the lutetium telluride LuTe2 (Immm, #71) was studied in r2SCAN+rVV10, where its formation energy equals -1.3 eV per atom. B7 H3 O9 (R3, #146) (no spin) was studied in GGA-PBE, where its formation energy equals -1.9 eV per atom. LiMg2Au (Fm-3m) (wavelength: 633, thickness: 10) was studied in PBEsol, for the best-conducting or the mean polarisation, where its energy of the lowest plasmon for the best-conducting or the mean polarisation equals 2.38 eV. Zr2Os (I4/mcm) was studied in r²SCAN, where its density equals 10.05 g/cm³, its energy above competing phases equals 21 meV/atom, its cohesive energy equals 6.90 eV/atom and its states at Fermi level equals 0.73 per eV per atom. C2 Si1 W1 (P3m1, #156) was studied in MACE-MPA-0 (machine-learned potential), where its elastic constant C44 equals 69.19 GPa, its Poisson's ratio (Hill average) equals 0.283, its longitudinal speed of sound in a polycrystal equals 5.737 km/s, its transverse speed of sound in a polycrystal equals 3.158 km/s and its elastic Debye temperature equals 462.8 K. Within r²SCAN, KAgPO4 (C2/c) is found to have a magnetic moment of 0.0 μB per atom. anatase titanium dioxide (I41/amd, #141) (+1% biaxial strain in the (001) plane) was studied in GGA-PBE, where its hole mass (harmonic mean over directions) equals 1.459 m_e, its energy relative to the unstrained cell equals 1.783 meV/atom and its mean in-plane stress, positive in tension equals 2.663 GPa. In the lab, unstrained TiO2 (anatase, I41/amd) shows a hole mass of 0.8 m_e (298 K). Within r²SCAN, intermetallic LaNiIr4 (P-6m2, #187) is found to have a density of 15.67 g/cm³, an energy above competing phases of 15 meV/atom, a cohesive energy of 6.59 eV/atom and a states at Fermi level of 0.80 per eV per atom. F1 Li5 O2 (P3m1, #156) was studied in r²SCAN, where its formation energy equals -2.2 eV per atom. the beryllium tungsten nitride BeWN2 (P63mc, #186) was studied in r²SCAN, where its density equals 10.35 g/cm³, its energy above competing phases equals -92 meV/atom and its cohesive energy equals 6.25 eV/atom. Sr5Sb3 (P63/mcm) was studied in GGA-PBE, where its largest atomic moment equals 0.05 μB, its magnetisation equals 0.03 T, its size of the spin polarisation at Fermi level equals 2 % and its lead of parallel spins over the best other order equals 16 meV per magnetic atom. The (001) surface of Fe4Co (C2/m) (10.3 Å film) was studied in MEAM (force field), where its surface energy equals 2.4 J/m². B2 cobalt aluminide (Pm-3m, #221) (+0.75% uniaxial strain along [110]) was studied in BLYP, where its lowest optical phonon at the zone centre (negative if imaginary) equals 284.0 cm⁻¹. Within PET-OMAD-S (machine-learned potential), the barium strontium sulfide BaSr3S4 (Pm-3m, #221) is found to have a transverse speed of sound in a polycrystal of 2.756 km/s and an elastic Debye temperature of 299.6 K. Within vdW-DF-C09, intermetallic Ru3Al (Fm-3m, #225) is found to have a density of states within about 0.2 eV of the Fermi level of 0.988 states/eV per atom, a mean Fermi velocity of 2.121 10⁵ m/s, a spin polarisation near the Fermi level of -2.65 % and a largest spin moment on one atom of 0.811 μB. The (10-10) face of wurtzite gallium arsenide (6.9 Å film) was studied in PBE0@PBE, where its surface electron affinity equals 3.3 eV. Experiment gives GaAs (F-43m) a surface electron affinity of 4.07 eV (p-type). Within revPBE, zinc-blende indium phosphide (F-43m, #216) (-2.25% uniaxial strain along [001]) is found to have a volume of 27 Å³ per atom. Experiment gives unstrained InP (F-43m) a volume of 25.03 Å³/atom (diffraction). the potassium sodium nitride KNa2N (Fm-3m, #225) was studied in r²SCAN, where its density equals 2.53 g/cm³ and its energy above competing phases equals 539 meV/atom. Within a study of an altermagnet's splitting in HSE06 (with r2SCAN's k-mesh correction), Li3MnFe2F12 (I41md) (remark: from a coarse k-mesh) is found to have a mean altermagnetic splitting in HSE06 of 0.185 eV. Au2Ti4N3 (P-3m1) was studied in r²SCAN, where its shear modulus equals 87.9 GPa and its Young's modulus equals 231 GPa. the Si–Si(O)(O) dimer bearing HS– (left) and –CH3 (right) groups and subjected to −0.5% strain was studied in VASP (PBE, half hole), where its Si 2p shift of the right atom equals 2.31 eV. the lanthanum lutetium aluminum oxide LaLuAl2O6 (R32, #155) was studied in HSE06, where its calculated least direct gap equals 6.63 eV. Within GGA-PBEsol, the lithium copper antimonide Li2CuSb (F-43m, #216) (+2% uniaxial strain along [111]) is found to have a hole mass (harmonic mean over directions) of 0.139 m_e, an energy relative to the unstrained cell of 2.360 meV/atom and a uniaxial stress, positive in tension of 2.564 GPa. Within r²SCAN, intermetallic CePt2Al3 (P6/mmm, #191) is found to have a density of 9.37 g/cm³, an energy above competing phases of 56 meV/atom, a cohesive energy of 5.40 eV/atom and a states at Fermi level of 0.60 per eV per atom. Within r2SCAN+rVV10, scandium iodate (R-3, #148) is found to have a density of 4.99 g/cm³, an energy above competing phases of -79 meV/atom and a cohesive energy of 3.70 eV/atom. Within r²SCAN, the scandium gallium indium nitride ScGa2InN4 (Cmmm, #65) is found to have a density of 6.755 g/cm³, a mean distance to the nearest neighbour of 2.203 Å, a lattice constant a of 6.262 Å, a lattice constant b of 8.848 Å, a lattice constant c of 3.152 Å and a mean distance from the In site to its 6 nearest neighbours of 2.241 Å. Within r²SCAN, the thallium mercury sulfide Tl2HgS2 (P21/c, #14) is found to have a bulk modulus of 17 GPa, a shear modulus of 6 GPa and a Young's modulus of 17 GPa. Within rSCAN, fluorite-type strontium fluoride (remark: doubtful: it includes the strain energy of another functional's geometry) is found to have a formation energy of -4.3 eV per atom. In the lab, it shows a formation enthalpy of -290.9 kcal/mol (CaF2 type, 298 K). the lanthanum ruthenium aluminum oxide La2RuAlO6 (P4/mmm, #123) was studied in MACE-MPA-0 (machine-learned potential), where its shear modulus (Hill average) equals 66.18 GPa, its Young's modulus (Hill average) equals 179.5 GPa, its elastic constant C11 equals 329.1 GPa, its elastic constant C12 equals 162.0 GPa, its elastic constant C13 equals 138.2 GPa and its elastic constant C33 equals 331.9 GPa. Within SevenNet-0 (machine-learned potential), the hafnium tin oxide HfSnO4 (P21/c, #14) is found to have a formation energy of -2.6 eV per atom. the manganese scandium sulfide Mn2Sc7S10 (C2/m, #12) was studied in r2SCAN+rVV10, where its density equals 3.57 g/cm³, its energy above competing phases equals 39 meV/atom, its cohesive energy equals 5.50 eV/atom and its states at Fermi level equals 0.39 per eV per atom. Cu5 Se2 Te3 (Pmmn, #59) was studied in r2SCAN+rVV10, where its volume equals 21 Å³ per atom.